Computed values

When La2O3 (Ia-3) is measured, the volume is 18.62 Å³/atom (diffraction).
Q: What does r2SCAN+D3(BJ) give for hexagonal La2O3?
A: The volume is 16.3 Å³ per atom.

Task: estimate the r2SCAN result for ZnBeSe2 (Cm).
Answer: volume 19.9 Å³ per atom

Q: What does PBEsol+D3(BJ) give for Al3PAsSb (P3m1, #156)?
A: The volume is 23.4 Å³ per atom.

When GaN (P63mc) is measured, the volume is 11.52 Å³/atom (diffraction).
Task: estimate the HISS result for B1 GaN.
Answer: volume 9.1 Å³ per atom

Task: estimate the r2SCAN result for K6ZnCdH10 (I-42m, #121) (-2% equibiaxial strain in (001)).
Answer: volume 17.5 Å³ per atom

Task: estimate the r2SCAN result for Cs2ZnOs(CN)6 (Fm-3m, #225).
Answer: volume 18.7 Å³ per atom

Task: estimate the PBEsol result for Ba3PtAu2As3 (R32, #155).
Answer: volume 26.2 Å³ per atom

Q: What does GAM give for ZnPd2In (Fm-3m, #225)?
A: The volume is 16.8 Å³ per atom.

Task: estimate the r2SCAN result for Li2CdCl4 (Imma).
Answer: volume 21.5 Å³ per atom

Task: estimate the HSE06 result for Hf2CrIn (P4/mmm) (+1.6% uniaxial strain along [100]).
Answer: volume 19.2 Å³ per atom

Q: What does r2SCAN+rVV10 give for the random-alloy phase of TixZr1−xS3 (x = 0.9) (P2_1/m, #11)?
A: The volume is 18.9 Å³ per atom.

Q: What does PET-OMAD-S+D3(BJ) (machine-learned potential) give for Sb2STe2 (Cm, #8) (under 1.5 GPa)?
A: The volume is 25.4 Å³ per atom.

Task: estimate the r2SCAN result for V12PdSn3 (Pmmm, #47).
Answer: volume 15.2 Å³ per atom

Q: What does SCAN give for GaAlBAs3 (C222_1, #20)?
A: The volume is 19.3 Å³ per atom.

Task: estimate the HSE12 result for Ca2Tl3Al (Cm, #8).
Answer: volume 27.3 Å³ per atom

Task: estimate the r2SCAN result for CaVRh2 (P4/mmm, #123).
Answer: volume 16.6 Å³ per atom

Q: What does PBEsol give for FeRh3Al2 (P4/mmm, #123)?
A: The volume is 13.1 Å³ per atom.

When LaSi (Pnma) is measured, the volume is 25.16 Å³/atom (diffraction).
Q: What does r2SCAN give for FeB-type LaSi?
A: The volume is 25.9 Å³ per atom.

Experiment gives Al4C3 (R-3m) a volume of 11.42 Å³/atom (diffraction).
Q: What does r2SCAN give for rhombohedral Al4C3?
A: The volume is 11.5 Å³ per atom.

Q: What does r2SCAN+U give for MgMo3O6 (C2, #5)?
A: The volume is 11.4 Å³ per atom.

Task: estimate the r2SCAN result for Ag2SiTe3 (Cc, #9).
Answer: volume 30.4 Å³ per atom

Task: estimate the HSE06 result for BaCaCuZn4Ge3 (P-4m2, #115).
Answer: volume 20.2 Å³ per atom

Task: estimate the r2SCAN result for USeF (P-6m2, #187).
Answer: volume 20.4 Å³ per atom

Task: estimate the r2SCAN result for Zn2Cd2Se2TeS (P1, #1).
Answer: volume 26.1 Å³ per atom

Q: What does PBEsol give for LaYNb2O8 (I-4)?
A: The volume is 12.9 Å³ per atom.

Task: estimate the LDA result for In2GaAl2Sb5 (Imm2, #44).
Answer: volume 30.5 Å³ per atom

Task: estimate the r2SCAN+rVV10 result for Fr3K2AgSb2 (R-3m, #166).
Answer: volume 41.8 Å³ per atom

Q: What does BLYP give for Ta2VMo2 (R-3m, #166)?
A: The volume is 16.9 Å³ per atom.

Q: What does r2SCAN give for Ta3Nb5Au2 (Amm2) (at 8 GPa)?
A: The volume is 17.1 Å³ per atom.

Experimentally, Eu (Im-3m) has a volume of 48.86 Å³/atom (diffraction).
Q: What does r2SCAN give for hcp Eu?
A: The volume is 42.7 Å³ per atom.

Task: estimate the vdW-DF3-opt1 result for BeCdSi2P4 (I-4, #82).
Answer: volume 18.8 Å³ per atom

Q: What does r2SCAN+D3(BJ) give for Nb4SeS11 (Pm, #6)?
A: The volume is 18.8 Å³ per atom.